DFT results

Within GGA-PBEsol, wurtzite ZnS (space group P63mc) (-1% uniaxial strain along [0001]) is found to have an incompressibility of 81 GPa. Experiment gives unstrained ZnS (P63mc) a bulk modulus of 76.4 GPa (single crystal). MgCdZnO3 (magnesium cadmium zinc oxide) (space group No. 4) (-3% (001) biaxial strain) was studied in r²SCAN, where its a-axis length equals 3.264 Å, its b-axis length equals 5.406 Å, its c lattice constant equals 8.882 Å, its theoretical density equals 5.392 g cm⁻³, its avg. NN distance rNN equals 1.987 Å and its smallest first-neighbour distance of magnesium equals 1.922 Å. Within r2SCAN+rVV10, Ra2SbTe2F3 (space group No. 39) is found to have an atomic volume of 28.4 A^3/atom. cubic BAs (space group F-43m) (at 10 GPa) was studied in GFN1-xTB (tight binding), where its theoretical electronic band gap equals 1.12 eV. As measured, BAs (cubic (zinc blende), F-43m) at ambient pressure has a band gap of 1.82 eV (single crystal, 300 K, UV-visible absorption). Within r²SCAN, the Yb-Lu-Ga-Al compound YbLuGa4Al2 (space group No. 123) is found to have an energy relative to competing phases of 36 meV atom⁻¹, a cohesive energy of 3.59 eV/atom and a total density of states (TDOS) at EF of 0.31 per eV per atom. Within HSE, cristobalite-type boron orthophosphate is found to have a theoretical electronic band gap of 9.60 eV. Within r²SCAN, AlB2-type niobium diboride (space group No. 191) (-0.5% uniaxial strain parallel to [0001]) is found to have an intrinsic resistivity at 300 K of 9.6 uOhm cm. Experimentally, unstrained NbB2 (hexagonal, P6/mmm) has a resistivity of 32 μΩ cm. Within r²SCAN, the Cu-Al compound CuAl (space group No. 194) is found to have an incompressibility of 123 GPa.